When Na₄Ac₃ScS₈ (R-3m, rhombohedral) is calculated with r²SCAN+rVV10, the mean atomic volume is 25.2 Å^3/atom.
We ran r²SCAN on Sr2Ga2O5 (Pbam) and found that its mean atomic volume is 12.8 Å^3/atom.
When zinc(II) selenide (P4₂/mnm, tetragonal) is calculated with Stillinger-Weber (force field), the mean atomic volume is 25.2 Å^3/atom. As measured, ZnSe (F-43m) has a volume of 22.76 Å³/atom (diffraction).
We ran GGA-PBEsol on full-Heusler MnCo₂Al and found that its mean atomic volume is 11.1 Å^3/atom.
We ran r²SCAN+rVV10 on K₃Sc₂TiTe₆ (C2/m, monoclinic) and found that its mean atomic volume is 31.4 Å^3/atom.
When LaHf₅N₄ (C2/m, monoclinic) is calculated with PET-OMat-S (machine-learned potential), the mean atomic volume is 15.4 Å^3/atom.
We ran rev-vdW-DF2 on ScKF₄ (P4/mmm, tetragonal) and found that its mean atomic volume is 13.6 Å^3/atom. When ScKF4 (C2/m) is measured, the volume is 16.71 Å³/atom (293 K, diffraction).
When SrGeO3 (Pm-3m) is calculated with HSE06, the mean atomic volume is 10.9 Å^3/atom. Experiment gives SrGeO3 (C2/c) a volume of 15.91 Å³/atom (293 K, diffraction).
When beta-Al2TiO5 (Cmcm) is calculated with GGA-PBEsol, the mean atomic volume is 10.2 Å^3/atom.
When Na₄VS₄ (I-42m, tetragonal) is calculated with r²SCAN+rVV10, the mean atomic volume is 25.7 Å^3/atom.
We ran r²SCANh on CeCu₂Si₂ (I4/mmm, tetragonal) and found that its mean atomic volume is 16.6 Å^3/atom. Experimentally, it has a volume of 16.59 Å³/atom (198 K, diffraction).
When SnGeO₄ (Cmmm, orthorhombic) is calculated with r²SCAN, the mean atomic volume is 10.7 Å^3/atom.
We ran optB86b-vdW on berthierite (FeSb₂S₄) and found that its mean atomic volume is 19.6 Å^3/atom. In experiments on it, the volume is 21.77 Å³/atom (diffraction).
We ran r²SCAN on Ta₂V₃Ir (P6₃/mmc, hexagonal) and found that its mean atomic volume is 15.0 Å^3/atom.
We ran r²SCAN on FePt6Zn5 (Immm) and found that its mean atomic volume is 14.2 Å^3/atom.
We ran r²SCAN+rVV10 on Cd₉Ga₄Te₁₁ (Pmm2, orthorhombic) and found that its mean atomic volume is 32.8 Å^3/atom.
We ran r²SCAN+rVV10 on BaSeCl (Immm, orthorhombic) and found that its mean atomic volume is 33.3 Å^3/atom.
When La₂NiGaO₆ (C2/m, monoclinic) (AFM stacking of FM (110) layers) is calculated with GGA-PBEsol, the mean atomic volume is 11.5 Å^3/atom.
We ran r²SCAN on Ba₄Bi₂O (I4mm, tetragonal) and found that its mean atomic volume is 37.9 Å^3/atom.
We ran HSE06 on Ta₄AlW₅ (P4/mmm, tetragonal) and found that its mean atomic volume is 16.5 Å^3/atom.
When Cu2HgSiSeTe3 (Cm) is calculated with MACE-MPA-0 (machine-learned potential), the mean atomic volume is 27.7 Å^3/atom.
When Mn2AuSe4 (Fd-3m) is calculated with r²SCAN, the mean atomic volume is 22.0 Å^3/atom.
When In₄N₃P (Cm, monoclinic) is calculated with HSE06, the mean atomic volume is 17.7 Å^3/atom.
We ran GGA-PBEsol on YSe2 (Immm) and found that its mean atomic volume is 24.5 Å^3/atom.